Calculated properties

Calculations on CdK3B5O10 (space group P21/c) with optB88-vdW yield a calculated direct band gap of 3.93 eV.
With HSE06+D3, we obtain for half-Heusler CoTiSb a calculated direct band gap of 2.58 eV.
As measured, Mg3Al2Si3O12 (Ia-3d) has a band gap of 8.7 eV (pyrope, 300 K, normal-incidence specular reflectance). With B3LYP, we obtain for Mg3Al2Si3O12 (space group Ia-3d) (on the r2SCAN structure) a calculated direct band gap of 7.57 eV.
Calculations on MoK3O4 (space group Pmn21) with r2SCAN+U yield a calculated direct band gap of 1.43 eV.
With HSE06, we obtain for Sr3N2 (space group Ia-3) a calculated direct band gap of 1.21 eV and a calculated E_gap with SO coupling of 1.19 eV.
With HSE06, we obtain for K5Rb3Br8 (space group R-3m) a calculated direct band gap of 5.60 eV, a calculated E_gap with SO coupling of 5.43 eV and a calculated lowest direct energy gap with spin–orbit effects of 5.43 eV.
With HSE06, we obtain for Sc2BeS4 (space group Fd-3m) a calculated direct band gap of 1.44 eV.
With HSE06, we obtain for TaSc2LiN4 (space group Fmm2) a calculated direct band gap of 1.81 eV, a calculated E_gap with SO coupling of 1.39 eV and a calculated lowest direct energy gap with spin–orbit effects of 1.79 eV.
In the lab, Ti3O7H2 (layered trititanate, C2/m) shows a band gap of 3.65 eV (nanostructure, UV-vis diffuse reflectance). Calculations on Ti3O7H2 (space group C2/m) with PBE+D3 yield a calculated direct band gap of 3.18 eV.
With HSE06, we obtain for KMoO3(IO3) (space group P21/c) a calculated direct band gap of 4.35 eV, a calculated E_gap with SO coupling of 4.33 eV and a calculated lowest direct energy gap with spin–orbit effects of 4.33 eV.
With r2SCAN, we obtain for ZrLa2S5 (space group Pnma) a calculated direct band gap of 1.42 eV.
Calculations on Ca4SrO5 (space group I4/m) with HSE06 yield a calculated direct band gap of 5.23 eV and a calculated E_gap with SO coupling of 5.16 eV.
Calculations on Pa2N3Cl (space group C2/m) with HSE06 yield a calculated direct band gap of 3.23 eV, a calculated E_gap with SO coupling of 3.11 eV and a calculated lowest direct energy gap with spin–orbit effects of 3.17 eV.
Calculations on AcSr2TlS4 (space group P2/m) with HSE06 yield a calculated direct band gap of 2.25 eV, a calculated E_gap with SO coupling of 1.54 eV and a calculated lowest direct energy gap with spin–orbit effects of 2.25 eV.
Calculations on PtN4H6O4 (space group C2/m) with HSE06 yield a calculated direct band gap of 3.91 eV, a calculated E_gap with SO coupling of 3.53 eV and a calculated lowest direct energy gap with spin–orbit effects of 3.64 eV.
Calculations on PdCuBaF6 (space group C2) with r2SCAN yield a calculated direct band gap of 1.44 eV.
With G0W0@r2SCAN, we obtain for CsSbS2 (space group P21/c) (r2SCAN+rVV10 optimized structure) a calculated direct band gap of 3.29 eV.
With r2SCAN+U, we obtain for Fe2MgSbO6 (space group P1) a calculated direct band gap of 1.71 eV and a calculated E_gap with SO coupling of 0.95 eV.
Calculations on BeAg2SiS4 (space group I-4) with GW (G0W0@r2SCAN) yield a calculated direct band gap of 3.71 eV, a renormalisation factor Z at the valence-band maximum of 0.78, a quasiparticle weight at the conduction band minimum of 0.81, a calculated E_gap with SO coupling of 3.56 eV and a calculated lowest direct energy gap with spin–orbit effects of 3.70 eV.
With HSE06, we obtain for CrMgSF5 (space group P-1) a calculated direct band gap of 2.15 eV.
With HSE06, we obtain for Ga2PbSb2O7 (space group R32) a calculated direct band gap of 4.44 eV, a calculated E_gap with SO coupling of 3.59 eV and a calculated lowest direct energy gap with spin–orbit effects of 4.07 eV.
With HSE06, we obtain for NiPdIrO6 (space group P-31c) a calculated direct band gap of 0.93 eV.
With r2SCAN, we obtain for Al4CaBaO8 (space group P-31m) a calculated direct band gap of 5.36 eV.
Calculations on SrAlGeH (space group P3m1) with HSE06 yield a calculated direct band gap of 1.79 eV.
With r2SCAN, we obtain for PbRuP2O8 (space group C2/m) a calculated direct band gap of 0.63 eV and a calculated E_gap with SO coupling of 0.56 eV.
Calculations on Bi6MoO12 (space group R-3) with r2SCANh yield a calculated direct band gap of 3.02 eV, a calculated E_gap with SO coupling of 2.49 eV, a mass density of 8.76 g cm⁻³ and an E_hull (compound itself excluded from the hull) of 35 meV/atom.
Calculations on BiBa2CsO5 (space group Immm) with HSE06 yield a calculated direct band gap of 2.94 eV, a calculated E_gap with SO coupling of 2.84 eV and a calculated lowest direct energy gap with spin–orbit effects of 2.98 eV.
With HSE06, we obtain for HfAl2Ba3O8 (space group P-3m1) a calculated direct band gap of 5.59 eV, a calculated E_gap with SO coupling of 5.50 eV and a calculated lowest direct energy gap with spin–orbit effects of 5.55 eV.
Calculations on CaSeO4 (space group P6422) with HSE06 yield a calculated direct band gap of 5.99 eV and a calculated E_gap with SO coupling of 5.99 eV.
Calculations on AgCsAsSe3 (space group C2/m) with r2SCAN+rVV10 yield a calculated direct band gap of 0.72 eV.
With r2SCAN+rVV10, we obtain for Ta3LiO8 (space group C2/c) a calculated direct band gap of 4.02 eV.
Calculations on Be4Si4SbAs7 (space group P1) with HSE06 yield a calculated direct band gap of 1.56 eV and a calculated E_gap with SO coupling of 1.19 eV.